{"compound": "Fe2RhSi", "space_group": "#166", "method": "r2SCAN", "maximum on-site magnetic moment [Bohr magnetons]": 2.96, "net magnetization [T]": 1.28, "abs((N_↑ − N_↓)/(N_↑ + N_↓)) at EF [%]": 10, "energetic preference for ferromagnetism over the lowest-lying alternative ordering [meV per magnetic atom]": 68}
{"compound": "Sc2NbVN4", "space_group": "#187", "method": "HSE06", "calculated Eg (direct) [eV]": 0.53}
{"compound": "HfNCl", "space_group": "R-3m", "method": "r²SCAN+D4", "magnetic moment per atom [Bohr magnetons per atom]": 0.00}
{"compound": "Ta-doped WS2 (10^20.7 cm⁻³) grown at 1100 °C with an anion share of 0.65", "method": "VASP (PBEsol)", "log10 hole carrier concentration (cm-3)": 20.70, "dopant supersaturation [eV]": -0.230}
{"compound": "beryllium telluride", "space_group": "#216", "system": "(110) biaxial strain, ε = +1.2%", "method": "SCAN", "calculated band gap [eV]": 2.19, "experimental value": "unstrained BeTe (F-43m): band gap 2.8 eV"}
{"compound": "Li2TlGaO4", "space_group": "#121", "method": "r2SCAN", "D_calc [g cm⁻³]": 6.15, "cohesive energy [eV per atom]": 4.15}
{"compound": "Sr2CoRuO6", "space_group": "P1", "method": "r2SCAN", "magnetic moment per atom [Bohr magnetons per atom]": 0.00}
{"compound": "niobium oxytrichloride", "space_group": "#44", "method": "r²SCAN+D4", "V/N [Å3/atom]": 24.7, "experimental value": "NbOCl3 (P-421m): volume 23.43 Å³/atom (diffraction)"}
{"compound": "YAgS2", "space_group": "I41md", "method": "r2SCAN", "D_calc [g cm⁻³]": 4.93, "formation energy ΔEcp relative to the most competing phases [meV per atom]": 21, "cohesive energy [eV per atom]": 4.77}
{"compound": "KVBr6", "space_group": "Pa-3", "method": "r²SCAN, of the electrons alone, at long wavelengths", "birefringence": 0.000, "refraction index": 3.115}
{"compound": "cubic boron arsenide", "space_group": "#216", "system": "(111) biaxial strain, ε∥ = +1.6%, ε⊥ = 0", "method": "PET-OMat-S (machine-learned potential)", "strain energy per atom [meV per atom]": 7.307, "average in-plane stress (tensile positive) [GPa]": 5.077}
{"compound": "CuAu-ordered Ga2AsP", "method": "LDA", "directional harmonic mean hole mass ⟨1/mh*⟩⁻¹ [m₀]": 0.141, "GaAs–GaP mixing energy (F-43m endmembers as reference) [meV per atom]": 6.653}
{"compound": "β-BaCu2S2", "system": "(001) biaxial strain, ε = +3%", "method": "PBEsol", "lowest zone-center optical phonon frequency (negative if imaginary) [1/cm]": 64.62}
{"compound": "Cd2BeSeTe2", "space_group": "#119", "method": "PBEsol", "V/N [Å3/atom]": 28.0}
{"compound": "ReSn2P2", "space_group": "P-6m2", "method": "PBEsol", "heat of formation [eV per atom]": -0.20}
{"compound": "AlBNP", "space_group": "#156", "system": "uniaxial [11-20] strain of +0.5%", "method": "PET-OMat-S (machine-learned potential)", "strain energy per atom [meV per atom]": 0.228, "uniaxial stress (tension positive) [GPa]": 1.409}
{"compound": "NdPt4B", "space_group": "#191", "method": "r²SCAN+rVV10", "V/N [Å3/atom]": 16.3}
{"compound": "Mg2Cd2TeS3", "space_group": "P-4m2", "method": "r²SCAN+rVV10", "magnetic moment per atom [Bohr magnetons per atom]": 0.00}
{"compound": "LuHfRu6B", "space_group": "#216", "method": "r2SCAN", "D_calc [g cm⁻³]": 12.36, "cohesive energy [eV per atom]": 6.37, "density of states at the Fermi level [per eV per atom]": 1.41}
{"compound": "face-centered cubic lead", "method": "PBE", "remark": "doubtful", "density of states N(E) averaged over approximately EF ± 0.4 eV [states/eV per atom]": 0.513}
{"compound": "calcium peroxide", "space_group": "#205", "method": "G0W0 with the Bethe-Salpeter equation (from r²SCAN)", "remark": "estimated for the indirect exciton, with the direct one at 4.50 eV", "calculated optical gap E_opt from G_0W_0 plus the Bethe-Salpeter equation [eV]": 4.39}
{"compound": "otavite (cadmium carbonate)", "space_group": "#167", "system": "pressurized to 6 GPa", "method": "PBEsol", "V/N [Å3/atom]": 10.9, "experimental value": "CdCO3 (R-3c) at ambient pressure: volume 11.39 Å³/atom (diffraction)"}
{"compound": "KBr2Cl", "space_group": "#123", "method": "r²SCAN+rVV10", "D_calc [g cm⁻³]": 2.56, "formation energy ΔEcp relative to the most competing phases [meV per atom]": 66, "cohesive energy [eV per atom]": 2.38}
{"compound": "SrCd2Ga2", "space_group": "#139", "method": "WC", "density of states N(E) averaged over approximately EF ± 0.2 eV [states/eV per atom]": 0.350}
{"compound": "CaV2O6", "space_group": "C2/m", "method": "r²SCAN+U", "D_calc [g cm⁻³]": 3.10, "formation energy ΔEcp relative to the most competing phases [meV per atom]": -15}
{"compound": "B2NP", "space_group": "P-4m2", "method": "PBE", "calculated min. direct gap [eV]": 0.411}
{"compound": "Ge3O5F2", "space_group": "#71", "method": "HSE06", "calculated Eg (direct) [eV]": 4.13}
{"compound": "TaNbSi", "space_group": "#156", "method": "r2SCAN", "lowest zone-center optical phonon frequency (negative if imaginary) [1/cm]": 137.6, "phonon-limited basal-plane resistivity at room temperature [micro-ohm cm]": 18.41, "phonon-induced electrical resistivity in the c direction at room temperature [micro-ohm cm]": 28.68, "dimensionless electron–phonon coupling λel-ph": 0.442, "electron mean free path (EMFP) at room temperature [nm]": 7.769}
{"compound": "CuScS2", "space_group": "#8", "system": "spin polarization neglected", "method": "r2SCAN", "D_calc [g cm⁻³]": 3.89, "cohesive energy [eV per atom]": 4.91}
{"compound": "cesium silver antimony chloride double perovskite", "space_group": "#225", "system": "(111) biaxial strain, ε = +1.2%", "method": "r2SCAN", "V/N [Å3/atom]": 30.9, "experimental value": "unstrained Cs2AgSbCl6 (Fm-3m): volume 30.32 Å³/atom (213 K, diffraction)"}
{"compound": "zinc-blende aluminum arsenide", "system": "+4.5% axial strain along [001] at fixed cross-section", "method": "PBE", "calculated band gap [eV]": 1.33, "experimental value": "unstrained AlAs (zincblende, F-43m): band gap 2.15 eV (300 K, indirect)"}
{"compound": "LiReN2", "space_group": "#160", "method": "r2SCAN", "magnetic moment per atom [Bohr magnetons per atom]": 0.00}